| Crystal | Symmetry | Case | measured | Method | Remark | Result |
|---|---|---|---|---|---|---|
| monoclinic Cu4Sc3Si4 | C2/m | silicon-site lead (PbSi) (3-fold site), substitution level 1/12 | - | r2SCAN | - | lattice constant a 7.571 Å; unit cell dimension b 13.15 Å; length of lattice vector c 3.966 Å; average distance from the dopant site to its 3 nearest neighbors 2.614 Å; volumetric strain based on volume per atom 2.544 % |
| monoclinic Pb3GeO8 | P2 | - | - | r2SCAN | - | lattice constant a 4.859 Å; unit cell dimension b 5.847 Å; length of lattice vector c 5.311 Å; ρ_calc 9.058 g/cm3; ⟨d_NN⟩ 2.000 Å; cell angle beta (conventional cell) 92.63 deg |
| rhombohedral BaSiF6 | R-3m | - | a = 7.185, c = 7.01 Å (298 K, X-ray powder diffraction), density 4.29 g/cm³ (rhombohedral) | HSE06 | - | lattice constant a 7.238 Å; length of lattice vector c 7.022 Å; ρ_calc 4.369 g/cm3; ⟨d_NN⟩ 1.836 Å |
| orthorhombic Sn2BaS5 | Pccn | - | a = 6.674, b = 10.607, c = 11.394 Å (293 K, diffraction, on the paper's own axes) | rVV10 | - | lattice constant a 6.787 Å; unit cell dimension b 10.832 Å; length of lattice vector c 11.366 Å |
| orthorhombic SnAg2BaS4 | I222 | - | a = 6.885, b = 7.122, c = 8.136 Å (single crystal, single-crystal X-ray diffraction, on the paper's own axes) | LDA | - | lattice constant a 6.714 Å; unit cell dimension b 6.969 Å; length of lattice vector c 7.962 Å |
| trigonal Ta2Sn2SSe7 | P3m1 | under biaxial strain of -1.6% in the (0001) plane | - | r²SCAN+D3(BJ) | - | lattice constant a 3.590 Å; length of lattice vector c 25.05 Å; ρ_calc 7.035 g/cm3; ⟨d_NN⟩ 2.613 Å; shortest center-to-vertex distance in the Se coordination polyhedron 2.611 Å; maximum first-shell bond length around selenium 2.651 Å |
| orthorhombic AlZn2Cu | Pmmn | - | - | r2SCAN | - | lattice constant a 4.232 Å; unit cell dimension b 5.265 Å; length of lattice vector c 4.874 Å; ρ_calc 6.768 g/cm3; ⟨d_NN⟩ 2.612 Å; shortest nearest-neighbor distance 2.604 Å |
| cubic In3Tm | Pm-3m | - | a = 4.561 Å (diffraction) | B3LYP | - | lattice constant a 4.666 Å |
| CrTe3Se8 | P-3m1 | - | - | r²SCAN+rVV10 | - | lattice constant a 7.695 Å; length of lattice vector c 6.028 Å; ρ_calc 5.730 g/cm3; ⟨d_NN⟩ 2.652 Å |
| rhombohedral TlCsO2 | R-3m | under biaxial strain of -1.5% in the (0001) plane | unstrained TlCsO2 (α-NaFeO2 type, R-3m): a = 3.39, c = 20.8 Å | r2SCAN | - | lattice constant a 3.498 Å; length of lattice vector c 20.30 Å; ρ_calc 8.551 g/cm3; ⟨d_NN⟩ 2.499 Å; shortest center-to-vertex distance in the Tl coordination polyhedron 2.334 Å; maximum first-shell bond length around thallium 2.334 Å |
| Cd2SSe | I41/amd | - | - | r2SCAN | - | lattice constant a 5.582 Å; length of lattice vector c 11.14 Å; ρ_calc 6.426 g/cm3; ⟨d_NN⟩ 2.727 Å |
| tetragonal Zn4PtMg5 | P4/mmm | magnesium-site lithium (LiMg) (next to 6 Mg and 8 Zn), substitution level 1/20 | - | r2SCAN | doubtful: the k-mesh, or the interpolation on it, may be too coarse | lattice constant a 3.259 Å; length of lattice vector c 15.82 Å |
| B20 CoSi | P213 | - | a = 4.447 Å (FeSi type (B20), X-ray diffraction), density 6.6 g/cm³ (cubic) | r2SCAN | - | lattice constant a 4.383 Å; ρ_calc 6.865 g/cm3; ⟨d_NN⟩ 2.293 Å; shortest center-to-vertex distance in the Co coordination polyhedron 2.293 Å; maximum first-shell bond length around cobalt 2.696 Å |
| monoclinic Al6BeO10 | P21/c | - | - | r²SCANh | - | lattice constant a 8.899 Å; unit cell dimension b 13.781 Å; length of lattice vector c 9.526 Å; interaxial angle β 90.03 deg |
| massicot (PbO) | - | lead-site hafnium (HfPb), substitution level 1/16 | - | r²SCAN+rVV10 | - | lattice constant a 5.901 Å; unit cell dimension b 5.647 Å; length of lattice vector c 4.622 Å; average distance from the dopant site to its 4 nearest neighbors 2.034 Å; volumetric strain based on volume per atom -0.443 % |
| trigonal Al6PtCoNb4 | P-3m1 | under biaxial strain of -0.8% in the (0001) plane | - | r2SCAN | - | lattice constant a 5.114 Å; length of lattice vector c 7.922 Å; ρ_calc 7.288 g/cm3; ⟨d_NN⟩ 2.570 Å; shortest center-to-vertex distance in the Al coordination polyhedron 2.422 Å; maximum first-shell bond length around aluminum 2.990 Å |
| orthorhombic NbTl3O4 | Imm2 | thallium-site lead (PbTl) (3-fold site), substitution level 1/12 | - | r2SCAN | - | lattice constant a 6.165 Å; unit cell dimension b 8.355 Å; length of lattice vector c 6.617 Å; average distance from the dopant site to its 3 nearest neighbors 2.275 Å; volumetric strain based on volume per atom -0.538 % |
| CdZn7O8 | P3m1 | - | - | r2SCAN | - | lattice constant a 3.273 Å; length of lattice vector c 21.38 Å; ρ_calc 5.846 g/cm3; ⟨d_NN⟩ 1.984 Å |
| tetragonal Ga2In3Sc2N7 | I4mm | at p = 4 GPa | - | r2SCAN | - | lattice constant a 3.181 Å; length of lattice vector c 31.29 Å; ρ_calc 7.050 g/cm3; ⟨d_NN⟩ 2.177 Å; shortest center-to-vertex distance in the Sc coordination polyhedron 2.108 Å; maximum first-shell bond length around scandium 2.324 Å |
| tetragonal AlIr6Zr | P4/mmm | uniaxially strained by -1% along [001] | - | r2SCAN | - | lattice constant a 3.935 Å; length of lattice vector c 7.621 Å; ρ_calc 17.90 g/cm3; ⟨d_NN⟩ 2.706 Å; shortest center-to-vertex distance in the Ir coordination polyhedron 2.681 Å; maximum first-shell bond length around iridium 2.797 Å |
| rocksalt MgSe | Fm-3m | magnesium-site gallium (GaMg), substitution level 1/16 | - | r2SCAN | - | lattice constant a 5.478 Å; average distance from the dopant site to its 6 nearest neighbors 2.744 Å; volumetric strain based on volume per atom 0.314 % |
| cubic SnAgSb | F-43m | - | - | r2SCAN | - | lattice constant a 6.809 Å; ρ_calc 7.331 g/cm3; ⟨d_NN⟩ 2.948 Å |
| NaCl-type CeN | - | - | a = 5.01 Å (NaCl type) | PBE+D3 | - | lattice constant a 5.009 Å |
| Pt2S3Te | P3m1 | - | - | r²SCAN+D3(BJ) | - | lattice constant a 3.669 Å; length of lattice vector c 10.30 Å; ρ_calc 8.489 g/cm3; ⟨d_NN⟩ 2.458 Å; shortest center-to-vertex distance in the Te coordination polyhedron 2.600 Å; maximum first-shell bond length around tellurium 2.600 Å |
| Mo3Ag | P2/m | - | - | r2SCAN | - | lattice constant a 2.657 Å; unit cell dimension b 4.487 Å; length of lattice vector c 5.486 Å; ρ_calc 10.27 g/cm3; ⟨d_NN⟩ 2.657 Å; cell angle beta (conventional cell) 102.1 deg |
| tetragonal InPtRh2 | I4/mmm | - | - | r2SCAN | - | lattice constant a 4.031 Å; length of lattice vector c 7.622 Å; ρ_calc 13.83 g/cm3; ⟨d_NN⟩ 2.774 Å |
| monoclinic C4H8Cl2N8Zn | P21/c | at p = 1.5 GPa | C4H8Cl2N8Zn (P21/c): a = 4.931, b = 14.616, c = 15.503 Å (single crystal, 293 K, single-crystal X-ray diffraction, on the paper's own axes) | r²SCAN+D3(BJ) | - | lattice constant a 4.797 Å; unit cell dimension b 13.70 Å; length of lattice vector c 14.73 Å; ρ_calc 2.088 g/cm3; ⟨d_NN⟩ 1.236 Å; shortest center-to-vertex distance in the Cl coordination polyhedron 2.226 Å |
| hcp Li | P63/mmc | - | a = 3.11 Å (hcp, low-temperature allotrope), density 0.544 g/cm³ (hcp, 78 K, X-ray diffraction) | PBEsol | - | lattice constant a 3.058 Å; length of lattice vector c 4.984 Å; ρ_calc 0.571 g/cm3; ⟨d_NN⟩ 3.054 Å; mean bond length at the Li site for 12-fold coordination 3.056 Å |
| tetragonal RhNiTi4 | P4/mmm | under biaxial strain of -1% in the (001) plane | - | r2SCAN | - | lattice constant a 2.999 Å; length of lattice vector c 9.843 Å; ρ_calc 6.624 g/cm3; ⟨d_NN⟩ 2.637 Å; shortest center-to-vertex distance in the Rh coordination polyhedron 2.666 Å; maximum first-shell bond length around rhodium 2.666 Å |
| orthorhombic PtLa2Si3 | Pmm2 | - | - | r2SCAN | - | lattice constant a 4.383 Å; unit cell dimension b 4.198 Å; length of lattice vector c 7.181 Å; ρ_calc 7.001 g/cm3; ⟨d_NN⟩ 2.671 Å; mean bond length at the Si site for 3-fold coordination 2.413 Å |
| C6H8O2 | C2/c | at 8 GPa | C6H8O2 (C2/c): a = 20.01, b = 4.02, c = 15.82 Å (X-ray rotation and precession photographs, on the paper's own axes) | r²SCAN+D3(BJ) | - | lattice constant a 18.71 Å; unit cell dimension b 3.339 Å; length of lattice vector c 13.90 Å; ρ_calc 1.739 g/cm3; ⟨d_NN⟩ 1.094 Å; shortest center-to-vertex distance in the H coordination polyhedron 1.028 Å |
| rhombohedral Cu3KRb2Sb2 | R-3m | - | - | HSE06 | - | lattice constant a 6.306 Å; length of lattice vector c 22.03 Å; ρ_calc 4.230 g/cm3; ⟨d_NN⟩ 2.998 Å |